Calculated properties

Zr2RuC [P63/mmc]; PET-OMat-S (machine-learned potential); bulk modulus 160 GPa
LiMnO$_2$ [No. 14]; r2SCAN+U; magnetic moment 0.00 μB per atom
WHfSi [No. 107]; DFT-PBEsol; resistivity times mean free path, ρλ (mean over directions) 17.85 10⁻¹⁶ Ω m²; resistivity times mean free path, ρλ (in the basal plane) 18.03 10⁻¹⁶ Ω m²; resistivity times mean free path, ρλ (along c) 17.49 10⁻¹⁶ Ω m²; Poisson's ratio (Hill average) 0.313; longitudinal speed of sound in a polycrystal 4.740 km/s; transverse speed of sound in a polycrystal 2.471 km/s
monoclinic In₄TeSSe₂ [#8], 2D sheet, N = 2 layers; PET-OMat-S+D3(BJ) (machine-learned potential); cleavage energy 0.31 J/m²
LiBaIn$_4$ [No. 51]; DFT (r2SCAN); formation energy -0.39 eV per atom
LaAl$_2$As$_2$ [No. 164]; PET-OMat-S (machine-learned potential); bulk modulus 63 GPa
Al2B [P-3m1]; DFT (r2SCAN); density 2.85 g/cm³; cohesive energy 4.44 eV/atom; states at Fermi level 0.236 per eV per atom
LiPd$_2$Ge [No. 225], fixed LiPd$_2$Sn cell; optB88-vdW; density of states within about 0.2 eV of the Fermi level 0.553 states/eV per atom; mean Fermi velocity 5.816 10⁵ m/s
PtSnSe [No. 29]; DFT (r2SCAN); magnetic moment 0.00 μB per atom
AlB$_2$N$_3$ [No. 119], +1.6% (001) biaxial strain; PBE0@PBE; theoretical smallest direct gap 5.546 eV
PbSb2Te4 [R-3m]; DFT (r2SCAN); volume 34.4 Å³ per atom
Na2MgSe2 [Ibam], -1.2% uniaxial strain along [001]; PBE0; theoretical smallest direct gap 3.811 eV
HgNbO$_3$ [No. 162]; r2SCAN, of the electrons alone; birefringence 0.192; refractive index 2.231
antifluorite Na$_2$S, -2% (001) biaxial strain; GW (G0W0@PBE); theoretical smallest direct gap 4.307 eV
NaScMo2O8 [P-3m1]; hybrid DFT (HSE06); theoretical band gap 5.20 eV
PtAl$_5$ [No. 123]; DFT-PBEsol; lowest optical phonon at the zone centre (negative if imaginary) 62.18 cm⁻¹
Ca$_4$BiSbO [No. 107]; DFT (r2SCAN); density 4.61 g/cm³; energy above competing phases -1 meV/atom; cohesive energy 4.08 eV/atom
AlH$_3$ [No. 167]; hybrid DFT (HSE06); theoretical least direct gap 3.64 eV; density 1.50 g/cm³; energy above competing phases 6 meV/atom; vs observed: optical gap 3.72 eV (powder, UV-vis diffuse reflectance absorption edge), density 1.48 g/cm³
B2 RuGa [Pm-3m], +2% biaxial strain in the (110) plane; DFT (LDA); volume 13.4 Å³ per atom; vs observed: unstrained RuGa (Pm-3m): volume 13.64 Å³/atom (diffraction)
Li2CaTiO4 [Pmn21], element: Ti; PBEsol, harmonic; lowest optical phonon at Γ (negative if imaginary) by PBEsol 117 cm⁻¹; highest phonon at Γ without the LO shift by PBEsol 778 cm⁻¹; lowest phonon among the waves that double the cell (negative if imaginary) by PBEsol 48 cm⁻¹; most imaginary phonon (negative, or 0 if there is none) by PBEsol 0 cm⁻¹; top of the phonon spectrum by PBEsol 848 cm⁻¹; mean phonon frequency by PBEsol 378 cm⁻¹
half-Heusler LiZnAs; PET-OMAD-S (machine-learned potential); longitudinal speed of sound in a polycrystal 4.843 km/s; transverse speed of sound in a polycrystal 2.935 km/s; elastic Debye temperature 376.1 K
CeCoSi [No. 62]; DFT (r2SCAN); largest atomic moment 1.16 μB; magnetisation 0.18 T; size of the spin polarisation at Fermi level 15 %; lead of parallel spins over the best other order 3 meV per magnetic atom
ordered In$_{0.5}$Ga$_{0.5}$I [No. 51]; r2SCAN with spin-orbit coupling; spin splitting at the valence edge in r2SCAN 0.000 meV; Rashba coefficient of the valence edge in r2SCAN 0.00 eV Å; spin splitting at the conduction edge in r2SCAN 0.000 meV; Rashba coefficient of the conduction edge in r2SCAN 0.00 eV Å; valley splitting of the valence edge in r2SCAN 0.000 meV
BaSn [Cmcm]; DFT-PBEsol; formation energy -0.76 eV per atom
KRuS$_2$ [No. 15]; r2SCAN+rVV10; magnetic moment 0.00 μB per atom
CuNb4C2S4 [P3m1]; r2SCAN+rVV10; density 5.81 g/cm³; cohesive energy 6.31 eV/atom; states at Fermi level 0.28 per eV per atom
CsCuF4 [I4/mcm]; DFT (r2SCAN); formation energy -2.14 eV per atom
PNCl$_2$ [No. 33]; rev-vdW-DF2; density 2.14 g/cm³; energy above competing phases -22 meV/atom; vs observed: PNCl2 (phase not stated): density 1.96 g/cm³ (293 K)
MgZn3S4 [I-42m]; DFT-PBEsol (remark: without LO-TO splitting); highest zone-center phonon 367 cm⁻¹
scheelite-type AgReO$_4$; G0W0@r2SCAN (with r2SCAN's spin-orbit coupling added); theoretical least direct gap by G0W0 with spin-orbit coupling 4.18 eV; theoretical excess of the least direct gap over the band gap by G0W0 with spin-orbit coupling 0.12 eV
MgMoO$_4$ [No. 141]; DFT (r2SCAN); energy above competing phases 88 meV/atom
NaCl-type HfC, +1% (001) biaxial strain; DFT-PBEsol; volume 12.4 Å³ per atom